DFT results

Formula & Space group & Theory & Result & observed \\
\hline
LiMg$_{2}$MnO$_{4}$ & I$\bar{4}$m2, No. 119 & r2SCAN+U & E$_{hull}$ 44 meV/atom; N(E$_{F}$) 0.06 per eV per atom; bare linear specific-heat coefficient γ$_{b}$ 1.20 mJ/(mol K²); D$_{calc}$ 4.02 g/cm³ & - \\
Mg$_{7}$Ag$_{2}$ & P$\bar{3}$m1, No. 164 & r2SCAN, harmonic & upper bound over lower bound of the lowest forbidden phonon frequency range (DFT-r2SCAN, 1 if there is none) 1; zero-point energy (r2SCAN) 31.2 meV/atom; vibrational entropy S$_{vib}$ at 298 K (r2SCAN) 315.0 J/(mol K) & - \\
SrMn$_{2}$O$_{6}$ & P$\bar{3}$1m, No. 162 & r2SCAN+U & E$_{hull}$ 164 meV/atom; N(E$_{F}$) 0.43 per eV per atom; bare linear specific-heat coefficient γ$_{b}$ 9.18 mJ/(mol K²); D$_{calc}$ 4.31 g/cm³ & - \\
Pt$_{2}$Si (diplatinum silicide) & I4/mmm, No. 139 & r2SCAN & average atomic volume at 300 K 15.58 Å3/atom; mass density at 300 K 14.86 g/cm³; static bulk modulus 224 GPa; bulk modulus K at T = 0 K 222 GPa; bulk modulus K at T = 300 K 219 GPa; heat capacity C$_{p}$ at 300 K 70.5 J/(mol K) & volume 15.49 Å³/atom (diffraction), density 15.196 g/cm³ (α, ZrH2 type, at 34 at.% Si, X-ray density) \\
NiGaAlO$_{4}$ & Imma, No. 74 & r2SCAN+U & constant-volume heat capacity (Cv, 50 K) 7.7 J/(mol K); constant-volume heat capacity (Cv, 100 K) 34.3 J/(mol K); constant-volume heat capacity (Cv, 200 K) 89.6 J/(mol K); constant-volume heat capacity (Cv, 298 K) 123.2 J/(mol K); constant-volume heat capacity (Cv, 600 K) 158.9 J/(mol K); constant-volume heat capacity (Cv, 1000 K) 168.7 J/(mol K) & - \\
Zr2CO & R-3m & r2SCAN & E$_{hull}$ 27 meV/atom; atomisation energy per atom 7.43 eV atom⁻¹; N(E$_{F}$) 0.26 per eV per atom; bare linear specific-heat coefficient γ$_{b}$ 2.44 mJ/(mol K²); D$_{calc}$ 6.90 g/cm³ & - \\
NiIrVS$_{4}$ & Imma, No. 74 & r2SCAN & E$_{hull}$ 30 meV/atom; atomisation energy per atom 4.78 eV atom⁻¹; N(E$_{F}$) 0.53 per eV per atom; bare linear specific-heat coefficient γ$_{b}$ 8.82 mJ/(mol K²); D$_{calc}$ 6.13 g/cm³; ΔH$_{f}$ (incl. SOC) -0.739 eV atom⁻¹ & - \\
FrK$_{4}$F$_{5}$ & C2/m, No. 12 & r2SCAN & constant-volume heat capacity (Cv, 50 K) 87 J/(mol K); constant-volume heat capacity (Cv, 100 K) 173 J/(mol K); constant-volume heat capacity (Cv, 200 K) 225 J/(mol K); constant-volume heat capacity (Cv, 298 K) 238 J/(mol K); constant-volume heat capacity (Cv, 600 K) 246 J/(mol K); constant-volume heat capacity (Cv, 1000 K) 248 J/(mol K) & - \\